Computed values

Within PET-OMat-S (machine-learned potential), B2 CoFe (Pm-3m) (-2% biaxial strain in the (111) plane) is found to have a lowest optical phonon at the zone centre (negative if imaginary) of 234.6 cm⁻¹.
In2CuGa3O6 (C2/m) (-3% biaxial strain in the (001) plane) was studied in HSE06, where its volume equals 11.6 Å³/atom.
Within r2SCAN, a (100) slab of orthorhombic Pd₄Sc₅Si₆ (Immm) (outermost layer Pd4Sc5Si6, subsurface Pd4Sc5Si6) is found to have a work function of 4.13 eV.
rhombohedral Pd₃NiCa₂ (R3̄m) was studied in r2SCAN, where its bulk modulus equals 103 GPa.
orthorhombic Ca₃SiO (Imma) (+2% uniaxial strain along [100]) was studied in r2SCAN, where its volume equals 21.2 Å³/atom. In experiments on unstrained Ca3SiO (Pnma), the volume is 20.98 Å³/atom (diffraction).
Within r2SCAN+rVV10, orthorhombic MnNi₂Te₃ (Pmmn) is found to have an energy of formation of -0.23 eV/atom.
cubic PdWTi₂ (Fm3̄m) was studied in r2SCAN (remark: with spin-orbit coupling), where its energy above competing phases equals 84 meV/atom.
C5H3N3 (P212121) was studied in r2SCAN+rVV10, where its energy above hull equals 335 meV/atom, its cohesive energy equals 5.27 eV/atom and its density equals 1.50 g/cm³.